| Formula | Space group | System | Functional | Remark | Theoretical band-gap energy [eV] | experimental value |
|---|---|---|---|---|---|---|
| CaLaZn(1 0 0) surface | No. 107 | 5.4 Å thick | HSE06 hybrid DFT | - | 0.00 | - |
| BaCaBiF | No. 129 | - | HSE06 hybrid DFT | - | 1.56 | - |
| strontium lutetium oxide | No. 62 | - | GW (G0W0@r2SCAN) | - | 6.07 | - |
| La2NiAl4Ge2 | I4/mmm | (100) surface, 8.5 Å film | HSE06 hybrid DFT | - | 0.00 | - |
| Sr2PdAuAs2 | No. 187 | - | r2SCAN meta-GGA | - | 0.00 | - |
| RbNbO(AsO4)Cl | P4/nmm | - | HSE06 hybrid DFT | - | 4.81 | - |
| SrN3Cl | No. 11 | - | N12 | - | 4.39 | - |
| Na2ErYS4 | No. 10 | - | HSE06 hybrid DFT | 4f levels left out | 3.25 | - |
| NaCl-type neptunium antimonide | - | - | MS-PBEl | - | 0.00 | - |
| ordered AlAs0.2Sb0.8 | No. 160 | +1% [1-100] uniaxial strain | DD-r2SCANH+SOC | - | 1.04 | - |
| LaScNi2Sn2 | P-3m1 | at 2 GPa | rev-vdW-DF2 | - | 0.00 | - |
| CaZrN2 | No. 166 | - | GGA-PBEsol | - | 0.36 | - |
| HfNb2MoC4(0 1 0) surface | No. 12 | 4.7 Å thick | HSE06 hybrid DFT | - | 0.00 | - |
| C8H7O9Tb | No. 2 | - | r2SCAN+rVV10 | 4f levels left out | 4.82 | - |
| Cu2WTe4 | No. 114 | - | HSE06 hybrid DFT | - | 0.95 | - |
| potassium auride | No. 63 | - | WC | doubtful: the gap is so narrow that the bands may be crossed or inverted | 0.04 | - |
| W17O47 | P2/m | - | r2SCANh | - | 0.00 | - |
| Cu2Mn3V(PO4)6 | No. 1 | - | HSE06 hybrid DFT | - | 2.36 | - |
| CsAgSe | No. 63 | - | PBEsol0 | - | 3.41 | - |
| MoNiSi | No. 11 | - | r2SCAN meta-GGA | - | 0.00 | - |
| CaHg3As6O18Br2 | No. 2 | - | HSE06 hybrid DFT | - | 2.93 | - |
| C14H15NO2S2 | No. 4 | - | HSE06 hybrid DFT | - | 4.57 | - |
| MgVGe | No. 129 | pressure: 4 GPa | SCAN | - | 0.00 | - |
| silver gallium telluride | No. 122 | - | HSE06 hybrid DFT | - | 1.25 | band gap 1.15 eV |
| PdCrSe4 | No. 74 | - | HSE06 hybrid DFT | - | 0.00 | - |
| Hg2GaBr | No. 11 | - | HSE06 hybrid DFT | - | 0.00 | - |
| K3LuF6 | No. 12 | - | HSE06 hybrid DFT | - | 8.25 | - |
| ordered TiCu2Ga0.5Al0.5 | No. 123 | - | r2SCAN meta-GGA | - | 0.00 | - |
| Y3SnSe2 | No. 15 | - | HSE06 hybrid DFT | - | 0.00 | - |
| Ra2BiScO6 | No. 225 | - | r2SCAN meta-GGA | - | 2.15 | - |
| In4NAs2Sb | No. 160 | -1% [0001] uniaxial strain | GGA-PBEsol | - | 0.00 | - |
| silver gallium sulfide | No. 122 | at the lattice parameters of AgInS2 | mTASK | - | 2.02 | unstrained AgGaS2 (I-42d): band gap 2.56 eV |